DFT results

Crystal & Symmetry & Case & measured & Theory & Remark & Result \\
\hline
Ba1 Ca1 H2 S2 Sr1 & I4mm & - & - & r²SCAN+U ΔSCF, scaled to measurement & in a strongly distorted host & estimated E$_{abs}$ (Ce³⁺, lowest 4f→5d) 2.34 eV \\
Ca1 Ga1 Sn1 & P3m1 & - & - & r²SCAN & - & V$_{zz}$(Ca) 0.89 ×10²¹ V/m²; EFG asymmetry parameter η at the Ca site 0.00; absolute value of the nuclear quadrupole coupling constant of calcium 0.876 MHz; highest-frequency Ca NQR line 0.188 MHz; V$_{zz}$(Ga) 3.80 ×10²¹ V/m²; EFG asymmetry parameter η at the Ga site 0.00 \\
Nb1 Ni2 Si2 & I4/mmm & - & - & SevenNet-l3i5 (machine-learned potential) & - & formation enthalpy -0.6 eV/atom \\
defect chalcopyrite ZnGa2Se4 & I-4 & Se on Zn's site, in the growth that favours it most & - & r²SCAN with HSE06 band edges & - & defect formation energy at the valence band maximum (q = +2) 0.52 eV; defect formation energy at the valence band maximum (q = +1) 0.70 eV; defect formation energy at the valence band maximum (q = 0) 1.37 eV; defect formation energy at the valence band maximum (q = -1) 3.17 eV; defect formation energy at the valence band maximum (q = -2) 5.04 eV \\
Hf1 Ni1 S2 & P3m1 & V$_\text{S}$[0], at the S-rich extreme & - & r²SCAN & - & formation enthalpy 3.5 eV \\
Sc1 Ti1 Zr6 & P-6m2 & - & - & HSE & - & electronic DOS in a window of about ±0.2 eV centered on the Fermi energy 0.485 states/eV per atom \\
C2 In1 Ta1 V2 & P6$_{3}$/mmc & - & - & r²SCAN & - & calculated band-gap energy (incl. SOC) 0.00 eV \\
Ba2 Cu2 Eu3 Mn2 O12 & I4/mmm & - & volume = 12.66 Å³/atom (diffraction) & r²SCAN+U & - & volume per atom 13 Å³ per atom \\
Ba4 O12 Pd3 Tb1 & C2/m & - & - & HSE & 4f moments left out & largest sphere-integrated O moment magnitude 0.16 Bohr magnetons; largest sphere-integrated Pd moment magnitude 0.12 Bohr magnetons \\
Pt4 Rh1 Ru4 & I4/mmm & - & - & r²SCAN & - & bare plasma frequency ω$_{pl}$ 5.07 eV; rms Fermi velocity ⟨v_F²⟩^(1/2) 3.77 ×10⁵ m/s; figure of merit ρ$_{0λ}$ 7.81 ×10⁻¹⁶ Ω m²; smallest intraband plasma frequency 4.88 eV; maximum Drude plasma frequency 5.42 eV; ρ × λ (best axis) 6.71 ×10⁻¹⁶ Ω m² \\
α-SrCr$_{2}$O$_{4}$ & - & (201) surface, terminated by Sr (out of SrO$_{8}$) over 8 O (out of SrO$_{8}$) and Sr$_{2}$Cr$_{8}$ & - & r²SCAN+U & - & local moment on the chromium atoms nearest the surface 2.32 Bohr magnetons \\
P1 Sb1 Sn1 Sr2 & P2$_{1}$/m & - & - & r²SCAN+rVV10 & - & bulk modulus B 36 GPa \\
Hg1 I1 & I4/mmm & - & density = 7.7 g/cm³ (tetragonal, X-ray density), a = 4.93, c = 11.63 Å (HgCl type) & rVV10 & - & crystallographic density D$_{x}$ 6.665 g/cm^3; ⟨d$_{NN}$⟩ 2.819 Å; c-axis lattice parameter 15.71 Å; ⟨d$_{NN}$⟩ (Hg site, 4-fold coordination) 3.088 Å \\
Au2 N1 O1 Ti6 & Fm-3m & - & - & r²SCAN & - & bare plasma frequency ω$_{pl}$ 2.81 eV; rms Fermi velocity ⟨v_F²⟩^(1/2) 3.26 ×10⁵ m/s; figure of merit ρ$_{0λ}$ 23.1 ×10⁻¹⁶ Ω m²; spin polarization of the current -34 % \\
Al2 Mg1 Sc3 & P4/mmm & - & - & r²SCAN & - & bare plasma frequency ω$_{pl}$ 3.16 eV; rms Fermi velocity ⟨v_F²⟩^(1/2) 3.58 ×10⁵ m/s; figure of merit ρ$_{0λ}$ 19.3 ×10⁻¹⁶ Ω m²; smallest intraband plasma frequency 2.84 eV; maximum Drude plasma frequency 3.30 eV; ρ × λ (best axis) 16.6 ×10⁻¹⁶ Ω m² \\
Cd3 Se4 Zn1 & P-43m & Ag$_\text{i}$ & - & r²SCAN+rVV10 & may include the filling of a band & interstitial silver binding energy -1.86 eV \\
AgAu5 & Cm & - & - & r²SCAN & - & Ag 4d projected DOS at the Fermi level (states/eV per Ag atom) 0.043; Au 5d projected DOS at the Fermi level (states/eV per Au atom) 0.085 \\
Mo1 Na2 O6 Sc2 & C2/m & - & - & r²SCAN+U & - & magnetic moment 0.2 Bohr magnetons per atom \\
TiRh2Zn & P4/mmm & - & - & r²SCAN & - & Ti 3d projected DOS at the Fermi level (states/eV per Ti atom) 0.28; Rh 4d projected DOS at the Fermi level (states/eV per Rh atom) 0.28; Zn 3d projected DOS at the Fermi level (states/eV per Zn atom) 0.002 \\
Sr2ZrPt4Ga3 & P-4m2 & - & - & r²SCAN & - & interband ε$_{2}$ at 3 eV 9.2; interband ε$_{2}$ at 5 eV 6.9 \\
In1 Nb1 Te3 & P-1 & - & - & r²SCAN+rVV10 & the magnetic order is undecided & maximum magnetic moment on an individual atom 0.16 Bohr magnetons; saturation magnetisation μ_0M_s 0.00 T; magnitude of the spin polarisation of the Fermi-level density of states 2 %; magnetic energy difference ΔE = E$_{other}$ − E$_{FM}$ (lowest-energy other order) 0.0 meV per magnetic atom \\
C4H12F2Ga2N2O8P2 & P-1 & holes & - & HSE06 + SOC & The holes are so heavy that they may hop rather than move in bands, which the calculation assumes & thermoelectric power at 600 K and a carrier density of 1e+18 cm⁻³ 817 μV/K; thermoelectric power at 600 K and a carrier density of 1e+19 cm⁻³ 619 μV/K; thermoelectric power at 600 K and a carrier density of 1e+20 cm⁻³ 420 μV/K; thermoelectric power at 600 K and a carrier density of 1e+21 cm⁻³ 221 μV/K \\
Bi$_{2}$TeO$_{6}$ (110)/InI (111) junction & - & - & - & r²SCAN+rVV10 with HSE06 band edges & - & valence-band edge of the film above that of the substrate -2.26 eV; conduction-band edge of the film above that of the substrate -0.71 eV \\
L12 LiAl$_{3}$ & - & - & - & r²SCAN & - & bare plasma frequency ω$_{pl}$ 8.93 eV; rms Fermi velocity ⟨v_F²⟩^(1/2) 12.8 ×10⁵ m/s; figure of merit ρ$_{0λ}$ 8.10 ×10⁻¹⁶ Ω m² \\